Calculated properties

Br2CsH (space group I4/mcm, no. 140), +1.5% shear strain between [110] and [001] by HSE06 => calculated lowest direct band-gap energy E_dir 5.658 eV, strain-induced change in total energy -0.397 meV per atom, shear stress τ 0.068 GPa
ordered Mg0.25Cd0.75O (space group P-43m, no. 215) by HISS => calculated lowest direct band-gap energy E_dir 2.632 eV
O3Sc2 (space group Pbcn, no. 60) by PBE0 => calculated lowest direct band-gap energy E_dir 6.226 eV [measured: O3Sc2 (bixbyite, Ia-3): band gap 6.3 eV]
Ba3Hf2O7 (space group I4/mmm, no. 139), -1.5% biaxial strain in the (100) plane by evGW0@r²SCAN => calculated lowest direct band-gap energy E_dir 5.199 eV
K2PdSe2 (space group Immm, no. 71) by r²SCAN0 => calculated lowest direct band-gap energy E_dir 3.244 eV
KTlSn2Br6 (space group R3) by DD-r²SCANH => calculated lowest direct band-gap energy E_dir 4.067 eV
C5H4N2O2 (space group P21/m, no. 11) by HISS => calculated lowest direct band-gap energy E_dir 5.098 eV
BiO4V (space group C2/m, no. 12) by HSE06 => calculated lowest direct band-gap energy E_dir 3.977 eV
cinnabar-type HgTe by HSE06 => calculated lowest direct band-gap energy E_dir 1.460 eV, median of the energy distribution of optical transitions 3.691 eV [measured: HgTe (F-43m): band gap 0 eV (a semimetal, at an unstated temperature)]
BeSeTe3Zn3 (space group Cm, no. 8) by HSE06 => calculated lowest direct band-gap energy E_dir 1.976 eV, orientationally averaged effective hole mass (harmonic average) 0.370 mₑ
LiNa3O4Sr2 (space group Cm, no. 8) by r2SCAN => calculated lowest direct band-gap energy E_dir 3.506 eV
BaHfN2 (space group P4/nmm, no. 129) by HSE06 (remark: doubtful: the pseudopotential, basis or grid may have caused an error) => calculated lowest direct band-gap energy E_dir 1.994 eV [measured: smallest direct gap 2.18 eV (298 K, diffuse reflectance)]